{"compound": "MoPO5", "space_group": "C2/c", "system": "at 4 GPa", "method": "r²SCAN", "atomic volume [Å^3/atom]": 11.6, "experiment": "MoPO5 (Cc) at ambient pressure: volume 12.23 Å³/atom (300 K, diffraction)"}